DFT results

Experiment gives unstrained CaO (phase not stated) an electron mass of 0.68 m_e (700 to 800 K, polaron, Hall mobility). When rock-salt quicklime (+2.4% biaxial strain in the (001) plane) is calculated with DFT (r2SCAN), the CBM effective mass is 0.58 m_e.

Measurements on BiF3 (Fm-3m) find a formation enthalpy of -904 kJ/mol (cubic). When alpha-bismuth fluoride is calculated with DFT (r2SCAN), the E$_{form}$ is -2.4 eV atom⁻¹.

When NaPdP (P4/mmm) is calculated with DFT (r2SCAN), the magnetic moment per atom is 0.0 μB/atom.

When orthorhombic Bi$_2$InLiCs$_2$ (#72) is calculated with r2SCAN+rVV10, the magnetic moment per atom is 0.0 μB/atom.

When unstrained BN (F-43m) is measured, the volume is 5.91 Å³/atom (diffraction). When cubic BN (boron nitride) (#216) (+3.6% uniaxial strain along [001]) is calculated with DFT (r2SCAN), the mean atomic volume is 6 A^3/atom.

When cubic Rh$_3$H$_8$ (#221) (temperature: 300) is calculated with PET-MAD, anharmonic (SCPH), static frequency at 300 K, on a structure that the potential relaxed and DFT didn't, the static ω(Γ) of the lowest optical branch at room temperature (SCPH, MLIP) is 123 cm^-1.

We ran DFT (r2SCAN) on Mg4In4Sn (I4/mmm) and found that its computed band gap is 0.0 eV.

We ran DFT (r2SCAN) on tetragonal Ga$_2$Zn$_2$Rb$_3$F$_{13}$ (#139) (no spin) and found that its density is 4.99 g/cc and its cohesive energy is 3.91 eV atom⁻¹.

When cubic AgTlY$_2$ (#225) is calculated with PET-OMAD-S (machine-learned potential), the mean atomic volume is 25 A^3/atom.

When unstrained C (diamond, Fd-3m) is measured, the hole mass is 0.75 m_e (300 K, density-of-states). We ran DFT (PBE) on cubic C (carbon) (#227) (-0.8% biaxial strain in the (001) plane) and found that its m$_h$* (harmonic average over directions) is 0.342 m_e, its E$_{strain}$ is 2.661 meV atom⁻¹ and its average of the two in-plane principal stresses (tension taken as positive) is -9.410 GPa.

When monoclinic Cd$_3$PI$_3$ (#6) is calculated with r2SCAN+rVV10, the E$_{form}$ is -0.5 eV atom⁻¹.

We ran HSE06, with the vacuum from r2SCAN+rVV10 on the (0 1 0) surface of orthorhombic TiOBr$_2$ (titanium oxydibromide) (#44) and found that its surface ionization potential from the HSE06 hybrid functional is 7.57 eV and its electron affinity χ of the lowest-energy surface calculated with HSE06 is 4.93 eV.

We ran DFT (PBEsol) on tetragonal HfScSb (#129) and found that its ω$_{ln}$ is 12.5 meV, its λ$_L$ (clean limit) is 66 nm, its clean-limit coherence length is 1644 nm and its twice the first moment of the Eliashberg function α²F(ω) is 102 meV².

When GaHfS4Cl (Pmmn) is calculated with r2SCAN+rVV10 (remark: or more), the electron effective mass in the heaviest direction is 50 m_e and the highest hole effective mass in any crystal direction is 50 m_e.

When orthorhombic LaSbF$_8$ (#66) is calculated with DFT (r2SCAN), the density is 3.84 g/cc and the cohesive energy is 4.59 eV atom⁻¹.

When orthorhombic SbOF (antimony(III) oxyfluoride) (#72) is calculated with DFT (PBE), the computed minimum direct band gap is 3.11 eV.

We ran DFT (r2SCAN) on trigonal NiLaSiH (#156) and found that its mean atomic volume is 16 A^3/atom.

When cubic Laves phase Rh$_2$La (on the lattice of LaPt2) is calculated with DFT (r2SCAN), the longitudinal sound speed in the polycrystalline material is 4.006 km s⁻¹, the transverse acoustic velocity v$_T$ in polycrystalline form is 1.928 km s⁻¹ and the Debye temperature from elastic constants is 238.0 K.

When orthorhombic Al$_3$CuTe$_5$ (#20) is calculated with hybrid DFT (HSE06), the computed minimum direct band gap is 1.63 eV.

We ran DFT (r2SCAN) on monoclinic Lu$_6$Sr$_2$O$_{11}$ (#12) and found that its magnetic moment per atom is 0.0 μB/atom.

We ran r2SCAN+rVV10 on rhombohedral Ti$_2$CrMn$_2$N$_5$ (#160) and found that its energy above the convex hull of competing phases is 59 meV atom⁻¹ and its cohesive energy is 5.65 eV atom⁻¹.

When half-Heusler LiMgP (F-43m) is calculated with HSEsol, the computed minimum direct band gap is 3.31 eV, the density is 1.96 g/cc and the energy above the convex hull of competing phases is -90 meV atom⁻¹.

When orthorhombic MnFeF$_5$·2H$_2$O (#74) is calculated with r2SCAN+U, the shear modulus is 29 GPa and the Young's modulus of elasticity is 74 GPa.

We ran DFT (PBEsol) on tetragonal BiLi$_6$Sb (#123) (1 + 1 superlattice) and found that its m$_h$* (harmonic average over directions) is 0.244 m_e, its G$_{Hill}$ is 25.13 GPa, its isotropic Young's modulus in the Voigt–Reuss–Hill (VRH) scheme is 59.84 GPa, its VRH Poisson's ratio is 0.191, its longitudinal sound speed in the polycrystalline material is 3.901 km s⁻¹ and its transverse acoustic velocity v$_T$ in polycrystalline form is 2.412 km s⁻¹.